DFT results

When the potassium sodium tin chloride KNa₂Sn₂Cl₇ (Imm2) is calculated with r2SCAN+rVV10, the energy above hull is 70 meV/atom, the cohesive energy is 3.26 eV/atom, the density is 2.69 g/cm³ and the formation energy with spin-orbit coupling is -1.650 eV/atom. We ran DFT (r2SCAN) on Mn6FeSnN2 (P4/mmm) and found that its interband ε2 (3 eV) is 13 and its interband ε2 (5 eV) is 8.2. When Pnma TiSi(210) on P4/mbm KAlF4(001) is calculated with r2SCAN+rVV10 with HSE06 band edges (remark: this method failed a lab check: a barrier's change between two metals on one substrate), the electron barrier is 5.44 eV and the hole barrier is 4.26 eV. We ran r2SCAN+rVV10 on KPbPS4 (P21/m) and found that its mean Bader basin volume (K) is 21.4 Å³, its mean Bader basin volume (Pb) is 23.5 Å³, its mean Bader basin volume (P) is 9.8 Å³ and its mean Bader basin volume (S) is 30.5 Å³. When the barium iridium oxide Ba₅Ir₂O₉ (P321) is calculated with DFT (r2SCAN), the mean phonon frequency (Ba) is 102 cm-1, the mean phonon frequency (Ir) is 191 cm-1 and the mean phonon frequency (O) is 378 cm-1. We ran DFT (r2SCAN) on V₄Pb₇O₈F₁₈ (P2₁/c) and found that its electron density of states mass is 8.4 m_e, its effective density of conduction states at 300 K is 6.1e+20 per cm³, its distance to the next conduction band is 0.00 eV, its hole mass is 5.2 m_e, its hole density of states mass is 9.1 m_e and its effective density of valence states at 300 K is 6.9e+20 per cm³. We ran DFT (r2SCAN) on rocksalt yttrium arsenide and found that its calculated band gap is 0.00 eV. We ran revPBE on Pd (Fm-3m) and found that its isotropic shear modulus is 43.0 GPa, its isotropic Young's modulus is 118 GPa, its isotropic Poisson's ratio is 0.370, its elastic constant C11 is 180 GPa, its elastic constant C12 is 137 GPa and its elastic constant C13 is 137 GPa. Experimentally, Pd (Fm-3m) has a shear modulus of 44 GPa (ultrasonic pulse-echo overlap), a Young's modulus of 121 GPa (fcc, 293 K, dynamic), a Poisson's ratio of 0.39 (fcc, 298 K, annealed), a C11 of 224 GPa (single crystal, 298 K) and a C12 of 176 GPa (single crystal, 300 K).